First-principles data

crystal & space group & case & theory & remark & formation energy per atom [eV/atom] & experiment \\
\hline
SrCaVMoO6 & C2/c & - & DFT-r2SCAN & - & -2.8 & - \\
Cl3 Pb1 & Pmmn, no. 59 & - & r2SCAN+rVV10 & - & -1.0 & - \\
Cs3 Dy1 Nd2 O6 & C2/m, no. 12 & - & DFT-r2SCAN & - & -2.8 & - \\
Co2 Ni3 & Fdd2, no. 43 & - & DFT-r2SCAN & - & 0.1 & - \\
As1 Na1 Sr1 & F-43m, no. 216 & - & MACE-MPA-0 (machine-learned potential) & - & -0.8 & - \\
double perovskite Cs2NaCeCl6 & - & - & r2SCAN+U & - & -2.5 & formation enthalpy = -2389 kJ/mol, or -2.476 eV/atom (ideal cryolite (elpasolite), cubic, single crystal, 298 K, solution calorimetry with thermochemical cycle) \\
AgInGeTe4 & I-4 & - & DFT-r2SCAN & - & -0.2 & - \\
Cu4 S2 Te2 Ti1 & Fmm2, no. 42 & - & AM05 & - & -0.3 & - \\
Ag1 K5 O2 Se1 & P4/mmm, no. 123 & - & r2SCAN+rVV10 & - & -1.2 & - \\
Hg1 Se2 Sn1 & - & two-dimensional (2D) nanosheet & DFT (LDA) & - & -0.1 & - \\
ordered GaP0.2Sb0.8 & I-4, no. 82 & - & SCAN & doubtful: it includes the strain energy of another functional's geometry & -0.2 & - \\
Cu2NiMn3O8 & P4332 & - & r2SCAN+U & - & -1.6 & - \\
Hf2 O7 Pb3 & I4/mmm, no. 139 & - & DFT-HSE06 & - & -2.2 & - \\
SrAu2SnSe4 & I222 & - & PET-OMat-S (machine-learned potential) & - & -0.7 & - \\
Bi2 O8 Pm1 Pu1 & C2/m, no. 12 & - & DFT-r2SCAN & - & -2.2 & - \\
As1 In1 Se3 & Pnma, no. 62 & - & r2SCAN+rVV10 & - & -0.4 & - \\
As2 Ba2 Cd1 & Cmc21, no. 36 & - & DFT-r2SCAN & - & -1.2 & - \\
Ta3 Ti1 W4 & P4/mmm, no. 123 & - & vdW-DF3-opt1 & - & -0.1 & - \\
Ti2NbAl5 & Pmm2 & - & rev-vdW-DF2 & - & -0.4 & - \\
C12H6N2S4 & P21/c, no. 14 & - & r2SCAN+rVV10 & - & 0.1 & - \\
Ga1 La1 S1 Se1 & Pm, no. 6 & - & MACE-MPA-0 (machine-learned potential) & - & -1.4 & - \\
ordered HfZrCSe0.5S0.5 & P-6m2, no. 187 & 3/3 superlattice & DFT-PBEsol & - & -1.4 & - \\
La1 Pt9 Y2 & R-3m, no. 166 & - & DFT-r2SCAN & - & -1.0 & - \\
Nb1 O5 V1 & Pmn21, no. 31 & - & r2SCAN+rVV10 & - & -2.7 & - \\